First-principles data

Compound; Symmetry; System; Theory; Remark; Result; expt.
rutile tin(IV) oxide; P42/mnm; -; optB88-vdW; -; volume per atom 12.5 Å³ per atom; volume 11.97 Å³/atom (diffraction)
ScTaSn; P4/nmm; -; DFT (r2SCAN); -; "V_zz at the Sc nucleus -2.31 ×10²¹ V/m²; asymmetry parameter of the electric field gradient at Sc 0.00; Sc quadrupolar coupling magnitude 12.3 MHz; Sc NQR frequency ν_NQR (highest line) 2.64 MHz; V_zz at the Ta nucleus 10.3 ×10²¹ V/m²; asymmetry parameter of the electric field gradient at Ta 0.00"; -
YRhGe; Pnma; -; DFT (r2SCAN); -; "absorptive part of the interband relative permittivity at 3 eV 12; absorptive part of the interband relative permittivity at 5 eV 8.3"; -
CS2; Pbcn; -; optB88-vdW; -; directional harmonic mean hole mass ⟨1/m_h*⟩⁻¹ 1.041 m_e; -
Zr2ZnAl; Cmmm; -; DFT (r2SCAN); -; "R(450 nm) 46 %; R(550 nm) 49 %; R(633 nm) 51 %; R(650 nm) 51 %"; -
SrAgAuIn; R3m; -; DFT (r2SCAN); -; volume per atom 25.8 Å³ per atom; -
Cs2KYNb2O8; P3m1; -; DFT-PBEsol; -; "mean clamped-ion dielectric constant 3.372; polarization-averaged long-wavelength refractive index 1.836; birefringence (n_e − n_o) 0.007"; -
MnNiGa2; P4/mmm; -; DFT (r2SCAN); -; "μ_Mn 3.29 μB; μ_Ni -0.09 μB; μ_Ga -0.06 μB"; -
Mg3WO6; R-3; Al on Mg's site; r2SCAN with HSE06 band edges; -; "charge-state transition level (+1/0) referenced to the VBM 3.92 eV; charge-state transition level (+1/0) under the CBM 0.89 eV"; -
Zr4C2As; Cmcm; -; DFT (r2SCAN); -; "shortest Zr–C bond length 2.28 angstrom; shortest Zr–As bond length 2.66 angstrom"; -
La12Co6Sn; Im-3; -; DFT (r2SCAN); -; "lanthanum 5d occupation number per atom 2.3; E_F-referenced center of mass of the occupied La 5d partial DOS -1.52 eV; lanthanum 4f occupation number per atom 0.2; E_F-referenced center of mass of the occupied La 4f partial DOS -1.18 eV; cobalt 3d occupation number per atom 7.9; E_F-referenced center of mass of the occupied Co 3d partial DOS -1.69 eV"; -
skutterudite Sn3Ir2Te3; -; 193Ir Mössbauer resonance; r2SCAN+rVV10; -; mean isomer shift δ with respect to metallic iridium -0.61 mm/s; -
NiSn2P3; Cm; -; PET-OMat-S (machine-learned potential); -; bulk modulus K 67 GPa; -
ordered Hf0.875Ti0.125O2; P1; 600 K; DFT (r2SCAN); -; "50% thermal conductivity accumulation frequency 59 cm⁻¹; 90% thermal conductivity accumulation frequency 242 cm⁻¹"; -
amorphous 41.8Al2O3–41.1TiO2–17HfO2 (mol%); -; -; r2SCAN+rVV10; a learned potential made the glass; "average Born dynamical charge of aluminum 3.05 e; average Born dynamical charge of hafnium 4.90 e; average Born dynamical charge of oxygen -2.14 e; average Born dynamical charge of titanium 4.35 e"; -
Rh2Te; Pnma; -; DFT (r2SCAN); -; "average QTAIM atomic volume of Rh 16.4 Å³; average QTAIM atomic volume of Te 17.7 Å³"; -
film of cubic CdSe(110) on cubic CdS(110); -; -; r2SCAN+rVV10; -; "interfacial work of separation 1.07 J/m2; shortest film–substrate distance 2.52 angstrom"; -
PbCdMn2F8; Cmmm; -; r2SCAN+U shifted to the HSE06 gap; -; "optical absorption edge at 1 μm⁻¹ (direct transitions only) 4.59 eV; computed onset–gap separation (E_onset − E_gap) 0.27 eV; optical absorption edge at 10 μm⁻¹ (direct transitions only) 5.56 eV; direct contribution to the absorption coefficient at 589 nm 0.00 per μm; ideal solar cell efficiency for a 0.5 μm thick absorber with direct absorption only 0.0 %"; -
NiTi; P31m; -1% strain applied along the [0001] axis; PBEsol+DMFT; -; "largest screened d-shell local moment in the paramagnetic phase 0.300 μB; maximum equal-time d-shell moment 1.659 μB; mass enhancement factor 1.320"; -
scheelite-type BaMoO4; I41/a; interstitial H; r2SCAN with HSE06 band edges; further charges may be stable; "E_ZPL (hole capture, initial charge -1) 4.27 eV; lattice relaxation energy for hole capture by the -1 charge state 2.52 eV; free-to-bound emission peak (radiative hole capture, initial q = -1) 1.74 eV; emission bandwidth at room temperature for hole capture by a center of charge -1 0.90 eV"; -
Lu(OH)2Br; P21/m; -; hybrid DFT (HSE06); -; computed band gap 5.37 eV; -
Sr6YGa(BO3)6; R-3; 300 K; DFT (r2SCAN); -; "50% thermal conductivity accumulation frequency 55 cm⁻¹; 90% thermal conductivity accumulation frequency 136 cm⁻¹"; -
Ba0.25Ca0.75WO4; I41/a; random solid solution; hybrid DFT (HSE06); -; "computed E_g (with SOC) 5.80 eV; computed bowing parameter b of the energy gap 0.17 eV"; -
ZnCr5S6; P-31m; -; DFT (r2SCAN); -; "lattice mismatch strain on GaN(0001) (best symmetry-preserving match) 3.7 %; minimum matching area on GaN(0001) within 2% lattice mismatch 238 Å²; misfit strain for the best simple symmetry-preserving match to GaN(0001) 3.7 %; epitaxial strain on GaN(0001) (best simple match) 3.7 %"; -